At the r2SCAN level, Ta3W (space group P4/mmm, No. 123) shows a vibrational entropy (50 K) of 16.4 J/(mol K), a vibrational entropy (100 K) of 55.2 J/(mol K), a vibrational entropy (200 K) of 114.0 J/(mol K), a vibrational entropy (298 K) of 151.6 J/(mol K), a vibrational entropy (600 K) of 220.0 J/(mol K) and a vibrational entropy (1000 K) of 270.8 J/(mol K).
According to r2SCAN, harmonic, ErHgGa (space group P6_3mc, No. 186) has a ratio of the lowest phonon gap's upper edge to its lower (1 if there is no gap) by r2SCAN of 1.21, a zero-point energy by r2SCAN of 20.6 meV per atom and a vibrational entropy at 298 K by r2SCAN of 130.5 J/(mol K).
At the PBEsol+DMFT level, 1T-NbS2 (space group P-3m1) shows an electronic heat capacity coefficient γ of 5.322 mJ/(mol K²). In experiments on NbS2 (P63/mmc), the Sommerfeld coefficient is 18.39 mJ/(mol K²) (below 10 K, from the heat capacity, on a polycrystal).
According to r2SCAN+rVV10, HgCdSe2 (space group P3m1) has an isochoric heat capacity (50 K) of 49.2 J/(mol K), an isochoric heat capacity (100 K) of 77.6 J/(mol K), an isochoric heat capacity (200 K) of 93.2 J/(mol K), an isochoric heat capacity (298 K) of 96.8 J/(mol K), an isochoric heat capacity (600 K) of 98.8 J/(mol K) and an isochoric heat capacity (1000 K) of 99.6 J/(mol K).